Calculations on BaCa₂NP (P4/mmm, #123) (fixed SrCa₂NP cell) with PBEsol yield a DOS within ~0.2 eV of EF of 0.181 states/eV per atom.
Calculations on Ca2Ge (Fm-3m) (-1.5% biaxial strain in the (001) plane) with r²SCAN yield a calculated band gap Eg of 0.70 eV.
With vdW-DF-cx, we obtain for LaH₂I (R3̄m, #166) a frequency of the lowest Γ-point optical mode (negative values denote imaginary frequencies) of 34.92 cm⁻¹.
Experimentally, Cs2LiInCl6 (R-3m) has a volume of 28.02 Å³/atom (diffraction). Calculations on Cs₂LiInCl₆ (P3̄m1, #164) with PBEsol yield a cell volume per atom of 28.1 Å3/atom.
Calculations on Mo2N on GaN(10-10) with r2SCAN with HSE06 band edges (remark: this method failed its lab check) yield an electron Schottky barrier of 0.21 eV and a hole Schottky barrier of 2.95 eV.
With r²SCAN, we obtain for Ba₂RhCu₃Sb₄ (P4̄m2, #115) a g(EF) of 0.36 per eV per atom.
With r²SCAN, we obtain for Sr₂NiAs₂ (C2/m, #12) an imaginary part of the dielectric constant due to interband transitions at 0.5 eV of 14, an imaginary part of the dielectric constant due to interband transitions at 0.75 eV of 8.4, an imaginary part of the dielectric constant due to interband transitions at 1 eV of 3.8, an imaginary part of the dielectric constant due to interband transitions at 1.25 eV of 5.2, an imaginary part of the dielectric constant due to interband transitions at 1.5 eV of 12 and an imaginary part of the dielectric constant due to interband transitions at 2 eV of 12.
With r2SCAN shifted to the HSE06 gap, we obtain for Rb2Be2Si2O7 (Pnn2) a direct optical absorption onset E_onset at 1 μm⁻¹ of 7.48 eV, a calculated optical absorption onset relative to Eg of 1.25 eV, a direct optical absorption onset E_onset at 10 μm⁻¹ of 8.18 eV, a direct absorption coefficient at 589 nm of 0.00 per μm and a maximum theoretical PV efficiency for a 0.5-micrometer-thick absorber (direct absorption only) of 0.0 %.